First-principles data

TaNi (P4/nmm), (001) surface, 5.8 Å film by WC → work function 3.8 eV
orthorhombic YAlSi (Cmcm) by r²SCAN → volume 20 Å³ per atom [experiment: volume = 19.57 Å³/atom (diffraction)]
monoclinic Pd3CuAu (C2/c) by r²SCAN → L* (CIELAB colour) 83, CIE a* 1, colour coordinate b* 6, C*_ab 6
monoclinic Li2ZnSnTe4 (Pc) by r²SCAN+rVV10 → mean Bader basin volume V_Bader of Li 4.0 Å3, mean Bader basin volume V_Bader of Zn 17.0 Å3, mean Bader basin volume V_Bader of Sn 25.7 Å3, mean Bader basin volume V_Bader of Te 49.4 Å3
orthorhombic Ca2Cu3O5 (Cmmm) by r²SCAN+U → magnetic moment 0.0 μB/atom
Hf3ZrSb2As2 (P3m1), neutral Sb vacancy (next to 6 Hf), 32-atom cell by r²SCAN → average outward breathing displacement of the defect's nearest neighbours 0.038 Å, greatest distance moved by any host atom 0.053 Å
PdAuGa2 (P4/mmm) by HSE06 → elastic stiffness c33 140.9 GPa, elastic stiffness c44 19.77 GPa, Poisson's ratio from the Hill-averaged bulk and shear moduli 0.436, longitudinal acoustic velocity (polycrystalline average) 3.548 km s⁻¹, transverse acoustic velocity v_T in polycrystalline form 1.191 km s⁻¹, Debye temperature Θ_D from the average sound velocity 161.0 K
trigonal Zr2N2Te (P-3m1) by GGA-PBEsol → DOS within ~0.2 eV of E_F 0.138 states/eV per atom
monoclinic Sb2OF8 (C2/m) by r²SCAN+rVV10 shifted to the HSE06 gap → lowest photon energy with direct absorption coefficient α_dir ≥ 1 μm⁻¹ 4.33 eV, calculated absorption edge offset above E_g 0.03 eV, lowest photon energy with direct absorption coefficient α_dir ≥ 10 μm⁻¹ 6.59 eV, α_dir(589 nm) 0.00 per μm, ideal PCE at 0.5 μm absorber thickness (direct transitions only) 0.0 %
orthorhombic SrSnO3 (Imma) by r²SCAN → ε_∞ 3.97, ionic dielectric constant 13.0, index of refraction 1.99, optical anisotropy Δn 0.018, below-bandgap Fresnel reflectance 0.110, α_el 7.87 Å³ per formula unit
orthorhombic Cu3Au4Ga (Cmmm) by r²SCAN → Cu 3d PDOS per atom integrated over occupied states 9.8, DOS-weighted average of E − E_F over occupied Cu 3d states -2.88 eV, Au 5d PDOS per atom integrated over occupied states 9.7, DOS-weighted average of E − E_F over occupied Au 5d states -4.49 eV, Ga 4s PDOS per atom integrated over occupied states 1.3, DOS-weighted average of E − E_F over occupied Ga 4s states -6.53 eV
amorphous Si55Ge19Nb15Ga11 oxide by r²SCAN+rVV10 (remark: a learned potential made the glass) → specific mass 3.01 g/cm3
rhombohedral Ti8C5 (R-3m) by r²SCAN → average vibrational frequency of the titanium atoms 281 cm^-1, average vibrational frequency of the carbon atoms 583 cm^-1
monoclinic La2MgCrO6 (C2/m) by r²SCAN+U → volume 12 Å³ per atom
monoclinic Sr2BeO3 (C2/c), (102) surface plane by r²SCAN+rVV10 → specific surface energy 0.9 J/m²
trigonal CsLiNbF6 (P312) by r²SCAN → magnetic moment at the Nb site 0.50 Bohr magnetons